Calculated properties

KBa2ScTe4 (space group Cmmm) was studied in r2SCAN meta-GGA, where its atomic volume equals 39 Å³/atom.

Co2MgP2 (space group I4/mmm) was studied in r2SCAN meta-GGA, where its bulk modulus equals 156 GPa.

α-beryllium chloride (space group Ibam) (+1.2% biaxial strain in the (001) plane) was studied in PBEsol+D3, where its average electron effective mass equals 0.38 mₑ.

Within r2SCAN meta-GGA, Cd5NiLu (space group Cmcm) is found to have an atomic volume of 20 Å³/atom.

Nb3CeO9 (space group C2/m) was studied in r2SCAN meta-GGA (remark: the magnetic order is undecided), where its largest local moment equals 0.87 μ_B, its magnetic polarization J equals 0.00 T and its magnetic energy difference ΔE = E_other − E_FM (lowest-energy other order) equals -3 meV per magnetic atom.

NbAlN2Br2 (space group Pm) (+1% biaxial strain in the (100) plane, other dimensions held) was studied in PBE0@PBE, where its theoretical E_g equals 3.1 eV.

antiperovskite Sr3NSb (space group Pm-3m) was studied in GW (G₀W₀@PBE), where its theoretical E_g equals 0.5 eV. Measurements on it find a band gap of 1.15 eV (powder, diffuse reflectance).

Cd3ZnTe2S2 (space group Cmm2) was studied in GGA-PBEsol, where its directionally averaged hole effective mass (harmonic mean) equals 0.179 mₑ, its VRH shear modulus G equals 17.65 GPa, its E_VRH equals 47.64 GPa, its highest zone-center phonon frequency of the computed cell equals 259.7 cm-1, its energy relative to the composition-weighted average of Cd3ZnTe4 and Cd3ZnS4 in their P-43m forms equals 41.63 meV atom⁻¹ and its Poisson's ratio (Voigt–Reuss–Hill average) equals 0.349.

Within r2SCAN meta-GGA, Sn5Nb3Sr (space group P6/mmm) is found to have an atomic volume of 25 Å³/atom.

Cd3Mg4O7 (space group Imm2) (-1% uniaxial strain along [010]) was studied in mBJ, where its theoretical smallest direct gap equals 2.990 eV.

GaFe7N2 (space group Fm-3m) was studied in r2SCAN meta-GGA, where its net magnetization equals 1.8 μB per atom.

TaMnO3F (space group P4_1) was studied in r2SCAN+U, where its ΔH_f equals -3.0 eV per atom.

Within r2SCAN meta-GGA, the (0001) surface of Li3TaMoN4 (space group R3m) is found to have a surface formation energy of 0.3 J/m².

Within GGA-PBEsol, TaW2 (space group I4/mmm) (on the lattice of W2Mo) (remark: without LO-TO splitting) is found to have a top zone-centre optical mode of 223 cm-1.

Within DFT-LDA, BaRh2 (space group Fd-3m) (remark: doubtful) is found to have a net magnetization of 0.0 μB per atom.

PbInRh3Se2 (space group R-3m) was studied in PBEsol with the coupling to phonons, where its linear specific heat coefficient equals 5.98 mJ/(mol K²).